Computed values

Crystal & Space group & Functional & Result & expt. \\
\hline
Ni$_4$RuPt$_3$ & C2/m & DFT (r2SCAN) & energy above hull 67 meV/atom; cohesive energy 5.28 eV/atom; states at Fermi level 1.19 per eV per atom; unenhanced Sommerfeld coefficient 22.32 mJ/(mol K²); density 14.73 g/cm³; formation energy with spin-orbit coupling -0.034 eV/atom & - \\
NbPd$_4$Pt & Cmmm & DFT (r2SCAN) & energy above hull 24 meV/atom; cohesive energy 5.16 eV/atom; states at Fermi level 0.68 per eV per atom; unenhanced Sommerfeld coefficient 9.54 mJ/(mol K²); density 12.92 g/cm³; formation energy with spin-orbit coupling -0.408 eV/atom & - \\
Y$_3$Pd$_7$ & C2/m & DFT (r2SCAN) & energy above hull 27 meV/atom; cohesive energy 4.98 eV/atom; states at Fermi level 0.32 per eV per atom; unenhanced Sommerfeld coefficient 7.5 mJ/(mol K²); density 9.33 g/cm³ & - \\
Ta$_3$RhBe$_8$ & P3m1 & DFT (r2SCAN) & energy above hull 0.0 meV/atom; cohesive energy 5.33 eV/atom; states at Fermi level 0.34 per eV per atom; unenhanced Sommerfeld coefficient 9.7 mJ/(mol K²); density 9.12 g/cm³; formation energy with spin-orbit coupling -0.356 eV/atom & - \\
La$_5$YIn$_4$ & P4/mmm & DFT (r2SCAN) & energy above hull 81 meV/atom; cohesive energy 3.83 eV/atom; states at Fermi level 0.73 per eV per atom; unenhanced Sommerfeld coefficient 17.1 mJ/(mol K²); density 6.38 g/cm³ & - \\
Y3Pt2 & R-3 & DFT (r2SCAN) & energy above hull 11 meV/atom; cohesive energy 5.87 eV/atom; states at Fermi level 1.13 per eV per atom; unenhanced Sommerfeld coefficient 13.30 mJ/(mol K²); density 8.96 g/cm³; formation energy with spin-orbit coupling -1.119 eV/atom & - \\
YPdPtSi2 & P4/nmm & DFT (r2SCAN) & energy above hull 0.0 meV/atom; cohesive energy 5.73 eV/atom; states at Fermi level 0.42 per eV per atom; unenhanced Sommerfeld coefficient 4.90 mJ/(mol K²); density 8.65 g/cm³; formation energy with spin-orbit coupling -1.085 eV/atom & - \\
Y2RhSi3 & P6/mmm & DFT (r2SCAN) & energy above hull 0.0 meV/atom; cohesive energy 5.61 eV/atom; states at Fermi level 0.41 per eV per atom; unenhanced Sommerfeld coefficient 5.88 mJ/(mol K²); density 5.27 g/cm³ & - \\
Y4AuZn2Al & R-3m & DFT (r2SCAN) & energy above hull 18 meV/atom; cohesive energy 3.84 eV/atom; states at Fermi level 0.59 per eV per atom; unenhanced Sommerfeld coefficient 11.04 mJ/(mol K²); density 6.41 g/cm³; formation energy with spin-orbit coupling -0.549 eV/atom & - \\
TiN & P6$_3$/mmc & DFT (r2SCAN) & energy above hull 110 meV/atom; cohesive energy 6.57 eV/atom; states at Fermi level 0.48 per eV per atom; unenhanced Sommerfeld coefficient 2.26 mJ/(mol K²); density 4.62 g/cm³ & TiN (Fm-3m): cohesive energy 305 kcal/mol, or 6.61 eV per atom, Sommerfeld coefficient 2.5 mJ/(mol K²) (low-temperature specific heat); TiN (NaCl type, Fm-3m): density 5.44 g/cm³ \\
Ti$_4$MoNi & P4/mmm & DFT (r2SCAN) & energy above hull 68 meV/atom; cohesive energy 4.95 eV/atom; states at Fermi level 1.37 per eV per atom; unenhanced Sommerfeld coefficient 19.32 mJ/(mol K²); density 6.25 g/cm³ & - \\
ZrTi$_3$N$_4$ & Pm$\bar{3}$m & DFT (r2SCAN) & energy above hull 74 meV/atom; cohesive energy 6.73 eV/atom; states at Fermi level 0.41 per eV per atom; unenhanced Sommerfeld coefficient 7.76 mJ/(mol K²); density 5.89 g/cm³ & - \\
LaCu$_2$Al$_4$ & Pnma & DFT (r2SCAN) & energy above hull 16 meV/atom; cohesive energy 4.16 eV/atom; states at Fermi level 0.27 per eV per atom; unenhanced Sommerfeld coefficient 4.48 mJ/(mol K²); density 5.00 g/cm³ & - \\
MnPd$_2$Cu$_5$ & Pbam & DFT (r2SCAN) & energy above hull 21 meV/atom; cohesive energy 4.03 eV/atom; states at Fermi level 0.26 per eV per atom; unenhanced Sommerfeld coefficient 4.88 mJ/(mol K²); density 9.50 g/cm³ & - \\
CaCu$_5$Si$_2$ & Immm & DFT (r2SCAN) & energy above hull 62 meV/atom; cohesive energy 4.07 eV/atom; states at Fermi level 0.36 per eV per atom; unenhanced Sommerfeld coefficient 6.72 mJ/(mol K²); density 5.85 g/cm³ & - \\
Ni2NbAl & P63/mmc & DFT (r2SCAN) & energy above hull 0.0 meV/atom; cohesive energy 5.30 eV/atom; states at Fermi level 0.51 per eV per atom; unenhanced Sommerfeld coefficient 4.84 mJ/(mol K²); density 7.35 g/cm³ & Ni2NbAl (Fm-3m): Sommerfeld coefficient 11.04 mJ/(mol K²) \\
BaPd$_2$Sn$_5$ & Immm & DFT (r2SCAN) & energy above hull 119 meV/atom; cohesive energy 3.75 eV/atom; states at Fermi level 0.42 per eV per atom; unenhanced Sommerfeld coefficient 7.92 mJ/(mol K²); density 7.52 g/cm³; formation energy with spin-orbit coupling -0.425 eV/atom & - \\
FeCo$_2$NiN & P4/mmm & DFT (r2SCAN) & energy above hull 93 meV/atom; cohesive energy 4.72 eV/atom; states at Fermi level 0.66 per eV per atom; unenhanced Sommerfeld coefficient 7.85 mJ/(mol K²); density 7.93 g/cm³ & - \\
Sr$_2$Pt$_3$Zn & P6$_3$/mmc & DFT (r2SCAN) & energy above hull 36 meV/atom; cohesive energy 4.53 eV/atom; states at Fermi level 0.45 per eV per atom; unenhanced Sommerfeld coefficient 6.36 mJ/(mol K²); density 11.44 g/cm³; formation energy with spin-orbit coupling -0.808 eV/atom & - \\
La2CrIr3As4 & P-4m2 & DFT (r2SCAN) & energy above hull 82 meV/atom; cohesive energy 5.31 eV/atom; states at Fermi level 0.39 per eV per atom; unenhanced Sommerfeld coefficient 9.3 mJ/(mol K²); density 10.55 g/cm³; formation energy with spin-orbit coupling -0.886 eV/atom & - \\
Hf3CAs & Cmcm & DFT (r2SCAN) & energy above hull 0.0 meV/atom; cohesive energy 6.94 eV/atom; states at Fermi level 0.36 per eV per atom; unenhanced Sommerfeld coefficient 4.20 mJ/(mol K²); density 12.52 g/cm³; formation energy with spin-orbit coupling -1.031 eV/atom & - \\
LaRhIr2 & R-3m & DFT (r2SCAN) & energy above hull 0.0 meV/atom; cohesive energy 6.51 eV/atom; states at Fermi level 0.93 per eV per atom; unenhanced Sommerfeld coefficient 8.76 mJ/(mol K²); density 14.17 g/cm³; formation energy with spin-orbit coupling -0.612 eV/atom & - \\
UNi$_4$P$_2$ & P4$_2$/mnm & DFT (r2SCAN) & energy above hull 0.0 meV/atom; cohesive energy 5.14 eV/atom; states at Fermi level 0.73 per eV per atom; unenhanced Sommerfeld coefficient 12.11 mJ/(mol K²); density 9.87 g/cm³; formation energy with spin-orbit coupling -0.744 eV/atom & - \\
Ca$_2$SnBi$_5$ & Cmmm & r2SCAN+rVV10 & energy above hull 70 meV/atom; cohesive energy 2.99 eV/atom; states at Fermi level 0.51 per eV per atom; unenhanced Sommerfeld coefficient 9.68 mJ/(mol K²); density 8.73 g/cm³; formation energy with spin-orbit coupling -0.408 eV/atom & - \\
Ba$_6$PdIn & C2/m & r2SCAN+rVV10 & energy above hull 108 meV/atom; cohesive energy 2.79 eV/atom; states at Fermi level 0.83 per eV per atom; unenhanced Sommerfeld coefficient 15.60 mJ/(mol K²); density 4.06 g/cm³ & - \\
La$_2$YAg$_3$ & P4/mmm & DFT (r2SCAN) & energy above hull 9 meV/atom; cohesive energy 3.71 eV/atom; states at Fermi level 0.74 per eV per atom; unenhanced Sommerfeld coefficient 10.44 mJ/(mol K²); density 7.24 g/cm³ & - \\
Ca$_3$Pd$_2$As$_4$ & C2/m & DFT (r2SCAN) & energy above hull 75 meV/atom; cohesive energy 3.83 eV/atom; states at Fermi level 0.25 per eV per atom; unenhanced Sommerfeld coefficient 5.31 mJ/(mol K²); density 5.62 g/cm³ & - \\
CrTi$_3$Te$_6$ & R$\bar{3}$ & DFT (r2SCAN) & energy above hull 12 meV/atom; cohesive energy 3.87 eV/atom; states at Fermi level 0.57 per eV per atom; unenhanced Sommerfeld coefficient 13.5 mJ/(mol K²); density 6.09 g/cm³; formation energy with spin-orbit coupling -0.752 eV/atom & - \\
ScRhPdGa & I-4m2 & DFT (r2SCAN) & energy above hull 30 meV/atom; cohesive energy 5.03 eV/atom; states at Fermi level 0.29 per eV per atom; unenhanced Sommerfeld coefficient 2.76 mJ/(mol K²); density 8.79 g/cm³ & - \\
Hf2BN & Cmcm & DFT (r2SCAN) & energy above hull 63 meV/atom; cohesive energy 7.27 eV/atom; states at Fermi level 0.24 per eV per atom; unenhanced Sommerfeld coefficient 2.28 mJ/(mol K²); density 12.91 g/cm³; formation energy with spin-orbit coupling -1.343 eV/atom & - \\
Co$_3$Ni$_{13}$ & Amm2 & DFT (r2SCAN) & energy above hull 38 meV/atom; cohesive energy 4.64 eV/atom; states at Fermi level 1.31 per eV per atom; unenhanced Sommerfeld coefficient 49.6 mJ/(mol K²); density 9.24 g/cm³ & - \\
Fe$_3$GaAl & R$\bar{3}$m & DFT (r2SCAN) & energy above hull 110 meV/atom; cohesive energy 4.16 eV/atom; states at Fermi level 0.47 per eV per atom; unenhanced Sommerfeld coefficient 5.60 mJ/(mol K²); density 6.43 g/cm³ & - \\